DFT results

According to N12-SX, rock-salt HgS (space group Fm-3m) has a calculated energy band gap of 0.0 eV. Experimentally, HgS (α (cinnabar, hexagonal), P3121) has a band gap of 2.0 eV.
At the hybrid DFT (HSE06) level, ZnCu2Si2 (space group No. 12) (fixed Ag2ZnSi2 cell) shows a calculated energy band gap of 0.0 eV.
At the hybrid DFT (HSE06) level, Pt2Zn2PbO8 (space group No. 58) shows a calculated energy band gap of 1.7 eV.
At the DFT (r2SCAN) level, Ga2Ca5As (space group No. 140) shows a calculated energy band gap of 0.0 eV.
At the hybrid DFT (HSE06) level, Na2YBiO4 (space group P2/m) (at 5 GPa) shows a calculated energy band gap of 3.2 eV.
At the hybrid DFT (HSE06) level, Bi3InO7 (space group C2221) shows a calculated energy band gap of 0.4 eV.
According to r2SCAN0, alpha-PbAlO4B has a calculated energy band gap of 5.1 eV.
At the r2SCAN+U level, W2CoYO8 (space group No. 3) shows a calculated energy band gap of 1.5 eV.
According to DFT-PBEsol, GaNi2Sr2Ge (space group No. 99) has a calculated energy band gap of 0.0 eV.
According to r2SCAN+rVV10, SrLiNaS2 (space group No. 156) has a calculated energy band gap of 3.8 eV.
At the PBEsol+SOC level, Al4CoLu (space group No. 63) (fixed LaCoAl4 cell) shows a calculated energy band gap of 0.0 eV.
At the hybrid DFT (HSE06) level, CuCsBr3 (space group No. 139) (uniaxial strain ∥ [001]: +2.4%) shows a calculated energy band gap of 0.7 eV. Experimentally, unstrained CuCsBr3 (orthorhombic, face-sharing octahedral dimers, C2221) has a band gap of 1.8 eV (powder, 300 K, diffuse reflectance UV-Vis).
According to hybrid DFT (HSE06), Gd12Ga4O23 (space group Pm) has a calculated energy band gap of 3.2 eV.
At the G0W0 from r2SCAN level, celestine (SrSO4) (single point on the r2SCAN geometry) shows a calculated energy band gap of 9.6 eV.
According to hybrid DFT (HSE06), Mn2CsP6O18 (space group No. 2) has a calculated energy band gap of 1.7 eV.
According to hybrid DFT (HSE06), Cs4BiSbO5 (space group Cm) has a calculated energy band gap of 3.8 eV.
At the HSE03 level, rhombohedral BiBaO3 (space group No. 148) (+2.25% equibiaxial strain in (11-20)) (remark: doubtful: the cells may differ in a second way, such as a distortion that only some of them made, so their differences needn't come from the stated change) shows a calculated energy band gap of 0.6 eV.
According to DFT (r2SCAN), CoFe2 (space group No. 139) has a calculated energy band gap of 0.0 eV.
According to hybrid DFT (HSE06), Tl2AgAl3F12 (space group R-3m) has a calculated energy band gap of 5.6 eV.
According to hybrid DFT (HSE06), AlCo3W2 (space group No. 65) ((001)-plane biaxial strain: -3.6%, cell clamped out of plane) has a calculated energy band gap of 0.0 eV.
According to hybrid DFT (HSE06), GeNb2O6 (space group C2/c) has a calculated energy band gap of 2.9 eV.
According to hybrid DFT (HSE06), GaCoAg2F7 (space group No. 74) has a calculated energy band gap of 2.9 eV.
According to hybrid DFT (HSE06), K2CuTaSe4 (space group Fddd) has a calculated energy band gap of 2.9 eV.
According to hybrid DFT (HSE06), Np2O4F (space group R-3m) has a calculated energy band gap of 0.0 eV.
At the N12 level, B4PAsSb2 (space group No. 160) shows a calculated energy band gap of 0.5 eV.
According to hybrid DFT (HSE06), La3Sb2As (space group No. 71) has a calculated energy band gap of 0.0 eV.
At the HSE06+D3(BJ) level, Si2C3 (space group No. 74) (fixed Ge2C3 cell) shows a calculated energy band gap of 0.0 eV.
At the hybrid DFT (HSE06) level, LaKS2 (space group No. 166) (uniaxial strain ∥ [1-100]: +3%) shows a calculated energy band gap of 3.5 eV. Measurements on LaKS2 (R-3m) find an optical gap of 3.82 eV (at room temperature, from the photoluminescence excitation spectrum, on a lightly Eu-doped single crystal).
According to hybrid DFT (HSE06), C2H4N4S (space group P21/c) has a calculated energy band gap of 4.5 eV.
According to hybrid DFT (HSE06), TaSn2CrO8 (space group No. 71) has a calculated energy band gap of 3.2 eV.
At the HSE06+D3 level, MgCuBa2O2TeF (space group No. 129) shows a calculated energy band gap of 2.1 eV.
According to DFT (r2SCAN), AlMo6V5 (space group No. 65) has a calculated energy band gap of 0.0 eV.